Computed values

LiHoP4O12 in C2/c | r²SCAN (remark: without LO-TO splitting) | highest phonon wavenumber at q = 0 (without LO–TO splitting): 1326 cm-1
In2Te3 in I41md, interstitial Te, in the growth that favours it most | r²SCAN+rVV10 with HSE06 band edges (remark: further charges may be stable) | defect formation energy at mid-gap: 0.31 eV
ErZn12 in I4/mmm | r²SCAN | λ at the reflectance dip: 660 nm | reflectivity at the dip: 60 %
La2Mg3Ga2 in C2/m | r²SCAN | hyperbolic bandwidth: 0.00 eV | average interband ε₂ between 800 and 2500 nm: 35
Sr-terminated orthorhombic perovskite-structured SrHfO3(101)/Na(110) interface | r²SCAN+rVV10 | interface spacing: 2.72 Å
Hf2TiNi2Pd2As4 in Pm | r²SCAN+SOC (remark: The undoped crystal's own electrons and holes change the coefficient by 10 μV/K or more up to 10²⁰ per cm³ at 300 K, up to 10²¹ at 600 K and up to 10²¹ at 900 K, and the second set's often at heavier doping and lower temperature too. Those values, of which some even have their sign reversed, hang on the overlap, and on giving electrons and holes the same relaxation time. r2SCAN can close a real gap. HSE06 gives these bands no gap) | undoped thermopower S at 300 K with relaxation time inversely proportional to the DOS: -5 μV K⁻¹ | undoped thermopower S at 600 K with relaxation time inversely proportional to the DOS: 7 μV K⁻¹ | undoped thermopower S at 900 K with relaxation time inversely proportional to the DOS: 19 μV K⁻¹
TaRuAs in F-43m, Ge_As | r²SCAN with HSE06 band edges | transition level ε(0/1-) measured from the VBM: 0.01 eV | transition level ε(0/1-) measured down from the CBM: 1.32 eV
La5GeS4 in I4/m | r²SCAN+rVV10 | shear modulus of elasticity: 44.0 GPa | Young's modulus: 112 GPa | negative ratio of transverse to axial strain: 0.27 | theoretical density: 5.64 g/cc | bulk modulus B: 79.6 GPa | Ranganathan–Ostoja-Starzewski anisotropy index: 1.6
RbPaS3 in Pm-3m, W_Pa | r²SCAN+rVV10 with HSE06 band edges | zero-phonon transition energy for hole capture by the q = -2 defect: 1.12 eV | Franck-Condon shift dFC for capture of a hole by a center of charge -2: 0.23 eV | average vibrational quantum for hole capture by a center of charge -2: 43 meV | lower-bound Huang-Rhys factor for capture of a hole by the defect with charge -2: 5.4 | classical barrier for nonradiative hole capture in charge state -2: 0.86 eV | PL peak position for radiative hole capture by the -2 charge state: 0.89 eV
MgB2C2 in Pnnm, n-type carriers | r²SCAN+SOC | maximum S²σ/τ at 300 K: 18 ×10¹⁰ W/(m K² s) | maximum S²σ/τ at 600 K: 69 ×10¹⁰ W/(m K² s) | maximum S²σ/τ at 900 K: 120 ×10¹⁰ W/(m K² s)
ScFe4P12 in Im-3 | r²SCAN | ħω_p (intraband, unscreened): 1.59 eV | lowest plasmon energy: 22.06 eV | solar absorptivity of the opaque material: 56 % | T_vis of a 10 nm film: 27 % | average interband ε₂ between 800 and 2500 nm: 9.3
InN (indium(III) nitride) in F-43m | r²SCAN (remark: without LO-TO splitting) | highest phonon wavenumber at q = 0 (without LO–TO splitting): 459 cm-1; vs lab value: InN (F-43m): highest zone-centre phonon 457 cm⁻¹ (film, Raman scattering)